Computed values

With r2SCAN+U, we obtain for marinite Li₂CoS₂O₈ (300 K) a lattice thermal conductivity κL of 3.1 W m-1 K-1, a phonon thermal conductivity of the isotopically pure crystal of 3.1 W m-1 K-1, a lattice thermal conductivity of a polycrystal with 100 nm grains of 2.6 W m-1 K-1, a phonon thermal diffusivity of 1.3 mm²/s, a constant-volume heat capacity of 2.33 MJ/(m³ K) and a heat-capacity-weighted anharmonic phonon linewidth as a percentage of frequency of 2.6. With r2SCAN+U, we obtain for layered lithium cobalt oxide (300 K) a lattice thermal conductivity along the a axis of 41 W m-1 K-1, a lattice thermal conductivity along the b axis of 41 W m-1 K-1 and a lattice thermal conductivity along the c axis of 8.3 W m-1 K-1. When LiCoO2 (R-3m) is measured, the thermal conductivity is 4 W/(m K) (polycrystal, 280 K, steady-state). Calculations on monoclinic Sn₃GeS₄ [#6] (300 K) with r2SCAN+rVV10 yield a lattice thermal conductivity κL of 2.2 W m-1 K-1, a phonon thermal conductivity of the isotopically pure crystal of 2.3 W m-1 K-1, a lattice thermal conductivity of a polycrystal with 100 nm grains of 1.7 W m-1 K-1, a phonon thermal diffusivity of 1.4 mm²/s, a constant-volume heat capacity of 1.65 MJ/(m³ K) and a heat-capacity-weighted anharmonic phonon linewidth as a percentage of frequency of 2.1. Calculations on orthorhombic CuS₂F [#20] (300 K) with r2SCAN+rVV10 (remark: metallic, and in good metals electrons carry most of the heat; the lattice part leaves out scattering by electrons, so may be too high) yield a lattice thermal conductivity κL of 1.5 W m-1 K-1, a phonon thermal conductivity of the isotopically pure crystal of 1.5 W m-1 K-1, a lattice thermal conductivity of a polycrystal with 100 nm grains of 1.2 W m-1 K-1, a phonon thermal diffusivity of 0.65 mm²/s, a constant-volume heat capacity of 2.31 MJ/(m³ K) and a heat-capacity-weighted anharmonic phonon linewidth as a percentage of frequency of 5.2. With DFT-r2SCAN, we obtain for BaUO2(PO4)F [P21/c] (at 300 K) a lattice thermal conductivity κL of 0.89 W m-1 K-1, a phonon thermal conductivity of the isotopically pure crystal of 0.89 W m-1 K-1, a lattice thermal conductivity of a polycrystal with 100 nm grains of 0.82 W m-1 K-1, a phonon thermal diffusivity of 0.44 mm²/s, a constant-volume heat capacity of 2.02 MJ/(m³ K) and a heat-capacity-weighted anharmonic phonon linewidth as a percentage of frequency of 4.3. With DFT-r2SCAN, we obtain for tetragonal Al₂CTe [#122] (300 K) a lattice thermal conductivity κL of 21 W m-1 K-1, a phonon thermal conductivity of the isotopically pure crystal of 22 W m-1 K-1, a lattice thermal conductivity of a polycrystal with 100 nm grains of 8.4 W m-1 K-1, a phonon thermal diffusivity of 12 mm²/s, a constant-volume heat capacity of 1.75 MJ/(m³ K) and a heat-capacity-weighted anharmonic phonon linewidth as a percentage of frequency of 0.49. With DFT-r2SCAN, we obtain for wolframite-type zinc tungstate (300 K) a lattice thermal conductivity along the a axis of 4.2 W m-1 K-1, a lattice thermal conductivity along the b axis of 2.6 W m-1 K-1 and a lattice thermal conductivity along the c axis of 6.3 W m-1 K-1. Measurements on it find a thermal conductivity of 4.54 W/(m K) (along c, 300 K, steady-state longitudinal heat flow). Calculations on monoclinic In₂Cu₂Se₃S [#5] (300 K) with DFT-r2SCAN yield a lattice thermal conductivity κL of 5.9 W m-1 K-1, a phonon thermal conductivity of the isotopically pure crystal of 6.0 W m-1 K-1, a lattice thermal conductivity of a polycrystal with 100 nm grains of 2.4 W m-1 K-1, a phonon thermal diffusivity of 3.6 mm²/s, a constant-volume heat capacity of 1.66 MJ/(m³ K) and a heat-capacity-weighted anharmonic phonon linewidth as a percentage of frequency of 3.2. Calculations on monoclinic Fe₂CaSi₄O₁₂ [#5] (300 K) with r2SCAN+U yield a lattice thermal conductivity κL of 5.5 W m-1 K-1, a phonon thermal conductivity of the isotopically pure crystal of 5.5 W m-1 K-1, a lattice thermal conductivity of a polycrystal with 100 nm grains of 3.8 W m-1 K-1, a phonon thermal diffusivity of 2.3 mm²/s, a constant-volume heat capacity of 2.39 MJ/(m³ K) and a heat-capacity-weighted anharmonic phonon linewidth as a percentage of frequency of 1.5. With DFT-r2SCAN, we obtain for ThFeAsN [P4/nmm] (at 300 K) a lattice thermal conductivity along the a axis of 20 W m-1 K-1, a lattice thermal conductivity along the b axis of 20 W m-1 K-1 and a lattice thermal conductivity along the c axis of 4.3 W m-1 K-1. Calculations on ZnBeSe2 [Pmn21] (at 600 K) with DFT-r2SCAN yield a lattice thermal conductivity κL of 7.9 W m-1 K-1, a phonon thermal conductivity of the isotopically pure crystal of 8.2 W m-1 K-1, a lattice thermal conductivity of a polycrystal with 100 nm grains of 4.7 W m-1 K-1, a phonon thermal diffusivity of 3.9 mm²/s, a constant-volume heat capacity of 2.02 MJ/(m³ K) and a heat-capacity-weighted anharmonic phonon linewidth as a percentage of frequency of 1.8. Calculations on monoclinic La₂OC₂N₄ [#15] (300 K) with DFT-r2SCAN yield a lattice thermal conductivity κL of 3.5 W m-1 K-1, a phonon thermal conductivity of the isotopically pure crystal of 3.5 W m-1 K-1, a lattice thermal conductivity of a polycrystal with 100 nm grains of 2.5 W m-1 K-1, a phonon thermal diffusivity of 1.7 mm²/s, a constant-volume heat capacity of 2.10 MJ/(m³ K) and a heat-capacity-weighted anharmonic phonon linewidth as a percentage of frequency of 2.5. With DFT-r2SCAN, we obtain for cubic NiSeS [#198] (300 K) a lattice thermal conductivity κL of 7.4 W m-1 K-1, a phonon thermal conductivity of the isotopically pure crystal of 7.7 W m-1 K-1, a lattice thermal conductivity of a polycrystal with 100 nm grains of 4.8 W m-1 K-1, a phonon thermal diffusivity of 3.3 mm²/s, a constant-volume heat capacity of 2.26 MJ/(m³ K) and a heat-capacity-weighted anharmonic phonon linewidth as a percentage of frequency of 0.89. With DFT-r2SCAN, we obtain for monoclinic PaLaBa₂O₆ [#14] (300 K) a lattice thermal conductivity along the a axis of 1.9 W m-1 K-1, a lattice thermal conductivity along the b axis of 1.9 W m-1 K-1 and a lattice thermal conductivity along the c axis of 1.9 W m-1 K-1. With DFT-r2SCAN, we obtain for NaTiO(PO4) [P21/c] (at 300 K) a lattice thermal conductivity along the a axis of 2.5 W m-1 K-1, a lattice thermal conductivity along the b axis of 2.5 W m-1 K-1 and a lattice thermal conductivity along the c axis of 2.8 W m-1 K-1. With DFT-r2SCAN, we obtain for pyrochlore Pt₂Y₂O₇ (300 K) a lattice thermal conductivity κL of 21 W m-1 K-1, a phonon thermal conductivity of the isotopically pure crystal of 21 W m-1 K-1, a lattice thermal conductivity of a polycrystal with 100 nm grains of 8.0 W m-1 K-1, a phonon thermal diffusivity of 8.2 mm²/s, a constant-volume heat capacity of 2.58 MJ/(m³ K) and a heat-capacity-weighted anharmonic phonon linewidth as a percentage of frequency of 1.3. With DFT-r2SCAN, we obtain for full-Heusler AlNbFe₂ (600 K) a lattice thermal conductivity κL of 24 W m-1 K-1, a phonon thermal conductivity of the isotopically pure crystal of 25 W m-1 K-1, a lattice thermal conductivity of a polycrystal with 100 nm grains of 17 W m-1 K-1, a phonon thermal diffusivity of 7.6 mm²/s, a constant-volume heat capacity of 3.16 MJ/(m³ K) and a heat-capacity-weighted anharmonic phonon linewidth as a percentage of frequency of 0.45. Calculations on rhombohedral ZrAg₂TeO₆ [#148] (300 K) with DFT-r2SCAN yield a lattice thermal conductivity along the a axis of 3.9 W m-1 K-1, a lattice thermal conductivity along the b axis of 3.9 W m-1 K-1 and a lattice thermal conductivity along the c axis of 4.1 W m-1 K-1. With DFT-r2SCAN, we obtain for chalcopyrite CuAlSe2 [I-42d] (at 300 K) a lattice thermal conductivity κL of 5.7 W m-1 K-1, a phonon thermal conductivity of the isotopically pure crystal of 5.8 W m-1 K-1, a lattice thermal conductivity of a polycrystal with 100 nm grains of 2.5 W m-1 K-1, a phonon thermal diffusivity of 3.3 mm²/s, a constant-volume heat capacity of 1.76 MJ/(m³ K) and a heat-capacity-weighted anharmonic phonon linewidth as a percentage of frequency of 1.7. Calculations on Zn3In2Te6 [R3] (at 600 K) with r2SCAN+rVV10 yield a lattice thermal conductivity κL of 1.6 W m-1 K-1, a phonon thermal conductivity of the isotopically pure crystal of 1.6 W m-1 K-1, a lattice thermal conductivity of a polycrystal with 100 nm grains of 1.0 W m-1 K-1, a phonon thermal diffusivity of 1.2 mm²/s, a constant-volume heat capacity of 1.30 MJ/(m³ K) and a heat-capacity-weighted anharmonic phonon linewidth as a percentage of frequency of 3.8. Calculations on trigonal RuAgTeO₆ [#163] (600 K) with DFT-r2SCAN yield a lattice thermal conductivity along the a axis of 3.8 W m-1 K-1, a lattice thermal conductivity along the b axis of 3.8 W m-1 K-1 and a lattice thermal conductivity along the c axis of 0.91 W m-1 K-1. With DFT-r2SCAN, we obtain for Cu2MnGeS4 [I-42m] (at 600 K) a lattice thermal conductivity κL of 3.0 W m-1 K-1, a phonon thermal conductivity of the isotopically pure crystal of 3.0 W m-1 K-1, a lattice thermal conductivity of a polycrystal with 100 nm grains of 1.9 W m-1 K-1, a phonon thermal diffusivity of 1.4 mm²/s, a constant-volume heat capacity of 2.12 MJ/(m³ K) and a heat-capacity-weighted anharmonic phonon linewidth as a percentage of frequency of 6.1. With DFT-r2SCAN, we obtain for La2Pd2O5 [P42/m] (at 600 K) a lattice thermal conductivity κL of 4.1 W m-1 K-1, a phonon thermal conductivity of the isotopically pure crystal of 4.2 W m-1 K-1, a lattice thermal conductivity of a polycrystal with 100 nm grains of 3.0 W m-1 K-1, a phonon thermal diffusivity of 1.5 mm²/s, a constant-volume heat capacity of 2.79 MJ/(m³ K) and a heat-capacity-weighted anharmonic phonon linewidth as a percentage of frequency of 2.4. Calculations on Fe2ZrO5 [Cmcm] (at 600 K) with r2SCAN+U yield a lattice thermal conductivity along the a axis of 3.2 W m-1 K-1, a lattice thermal conductivity along the b axis of 3.1 W m-1 K-1 and a lattice thermal conductivity along the c axis of 4.0 W m-1 K-1. Calculations on orthorhombic La₂Ba₂O₅ [#62] (300 K) with DFT-r2SCAN yield a lattice thermal conductivity κL of 1.2 W m-1 K-1, a phonon thermal conductivity of the isotopically pure crystal of 1.2 W m-1 K-1, a lattice thermal conductivity of a polycrystal with 100 nm grains of 1.1 W m-1 K-1, a phonon thermal diffusivity of 0.67 mm²/s, a constant-volume heat capacity of 1.79 MJ/(m³ K) and a heat-capacity-weighted anharmonic phonon linewidth as a percentage of frequency of 6.0. Calculations on orthorhombic HfEuS₃ [#62] (300 K) with DFT-r2SCAN yield a lattice thermal conductivity along the a axis of 2.8 W m-1 K-1, a lattice thermal conductivity along the b axis of 2.3 W m-1 K-1 and a lattice thermal conductivity along the c axis of 2.2 W m-1 K-1. Calculations on Bi2In3S7 [Cmc21] (at 300 K) with r2SCAN+rVV10 (remark: metallic, and in good metals electrons carry most of the heat; the lattice part leaves out scattering by electrons, so may be too high) yield a lattice thermal conductivity along the a axis of 0.67 W m-1 K-1, a lattice thermal conductivity along the b axis of 0.88 W m-1 K-1 and a lattice thermal conductivity along the c axis of 0.83 W m-1 K-1. Calculations on MgIn2VO6 [P1] (at 600 K) with r2SCAN+U yield a lattice thermal conductivity κL of 3.7 W m-1 K-1, a phonon thermal conductivity of the isotopically pure crystal of 3.7 W m-1 K-1, a lattice thermal conductivity of a polycrystal with 100 nm grains of 2.8 W m-1 K-1, a phonon thermal diffusivity of 1.1 mm²/s, a constant-volume heat capacity of 3.43 MJ/(m³ K) and a heat-capacity-weighted anharmonic phonon linewidth as a percentage of frequency of 4.8. Calculations on Hg2WO4 [C2/c] (at 300 K) with r2SCAN+rVV10 yield a lattice thermal conductivity along the a axis of 2.3 W m-1 K-1, a lattice thermal conductivity along the b axis of 1.0 W m-1 K-1 and a lattice thermal conductivity along the c axis of 2.6 W m-1 K-1. With DFT-r2SCAN, we obtain for Be₃Al₂Si₆O₁₈ beryl (600 K) a lattice thermal conductivity along the a axis of 7.0 W m-1 K-1, a lattice thermal conductivity along the b axis of 7.0 W m-1 K-1 and a lattice thermal conductivity along the c axis of 9.2 W m-1 K-1. With DFT-r2SCAN, we obtain for rhombohedral GaScZnO₄ [#160] (600 K) a lattice thermal conductivity along the a axis of 7.6 W m-1 K-1, a lattice thermal conductivity along the b axis of 7.6 W m-1 K-1 and a lattice thermal conductivity along the c axis of 4.6 W m-1 K-1. With DFT-r2SCAN, we obtain for NaGaCr2O8 [C2/m] (at 300 K) a lattice thermal conductivity along the a axis of 1.9 W m-1 K-1, a lattice thermal conductivity along the b axis of 4.1 W m-1 K-1 and a lattice thermal conductivity along the c axis of 1.4 W m-1 K-1.